At the r2SCAN with HSE06 band edges level, V on Li's site in Li4WO5 (P-1) (site 2i at 0.07 0.19 0.7) (remark: further charges may be stable) shows a zero phonon line (electron capture at charge +3) of 2.57 eV, a relaxation energy (electron capture at charge +3) of 1.08 eV, a mean phonon energy (electron capture at charge +3) of 70 meV, a lower bound on the Huang Rhys factor (electron capture at charge +3) of 15.4, a classical barrier to nonradiative capture (electron capture at charge +3) of 0.52 eV and an emission peak if radiative (electron capture at charge +3) of 1.49 eV.
According to r2SCAN+rVV10 with HSE06 band edges, Cu(111) on MgO(001) (rock salt structure) has an electron barrier of 3.51 eV.
According to DFT (r2SCAN), La2Ir4CuP3 (P-4m2) has an electrons per atom (filled shells, La 5d) of 2.3, a band centre from the Fermi level (filled shells, La 5d) of -3.42 eV, an electrons per atom (filled shells, La 4f) of 0.2, a band centre from the Fermi level (filled shells, La 4f) of -2.36 eV, an electrons per atom (filled shells, Ir 5d) of 7.9 and a band centre from the Fermi level (filled shells, Ir 5d) of -3.53 eV.
According to r2SCAN+D4, the (0001) face of B1 Cl1 S1 (P-3m1) has a surface energy of 0.12 J/m2.
According to DD-RSH-CAM, oxygen-site arsenic in lead zirconate titanate 50/50 (R3m) (site multiplicity 9, Wyckoff letter b, coordinates 0.18, 0.82, 0.8) (remark: further charges may be stable) has a transition level above valence band (+3/-1) of 2.50 eV and a transition level below conduction band (+3/-1) of 1.86 eV.
According to PBEsol+U, Cs3ReO4 (I-42m) has a hole mass (harmonic mean over directions) of 3.232 m_e.
According to DFT (r2SCAN), antiperovskite Fe$_3$RhN (Pm-3m) has a formation energy of -0.14 eV/atom.
According to DFT (r2SCAN), silicon(IV) oxide (I-43m) has a field gradient Vzz (Si) of -0.75 ×10²¹ V/m², a field gradient's asymmetry (Si) of 0.00, a field gradient Vzz (O) of 9.30 ×10²¹ V/m², a field gradient's asymmetry (O) of 0.15, a quadrupole coupling size (O) of 5.76 MHz and a highest NQR line (O) of 1.72 MHz. In experiments on SiO2 (P41212), the field gradient asymmetry is 0.125 (for O) and the quadrupole coupling is 5.3 MHz (for O, for ¹⁷O).
According to r2SCAN+rVV10, a CF/PtS$_2$ heterobilayer has a binding energy of 13.7 meV/Å², a spacing of 3.01 Å and an interface dipole of -0.0418 eV.
At the r2SCAN+U+rVV10 level, K2PbCoCl6 (P-1) shows an electron density of states mass of 8.3 m_e, an effective density of conduction states at 300 K of 6.1e+20 per cm³, a distance to the next conduction band of its spin of 0.42 eV, a hole mass of 2.2 m_e, a hole density of states mass of 2.7 m_e and an effective density of valence states at 300 K of 1.1e+20 per cm³.
According to r2SCAN + spin-orbit coupling, electrons as charge carriers in lanthanum oxide bromide (P4/nmm) has a Seebeck coefficient at 600 K (doping 1e+18 per cm³) of -572 μV/K, a Seebeck coefficient at 600 K (doping 1e+19 per cm³) of -375 μV/K, a Seebeck coefficient at 600 K (doping 1e+20 per cm³) of -188 μV/K and a Seebeck coefficient at 600 K (doping 1e+21 per cm³) of -48 μV/K.
According to r2SCAN+rVV10, Cl1 H2 Lu1 O2 (Pnma) has a rms displacement at 298 K (H, a) of 0.120 Å, a rms displacement at 298 K (H, b) of 0.178 Å, a rms displacement at 298 K (H, c) of 0.163 Å, a rms displacement at 298 K (Cl, a) of 0.098 Å, a rms displacement at 298 K (Cl, b) of 0.097 Å and a rms displacement at 298 K (Cl, c) of 0.110 Å.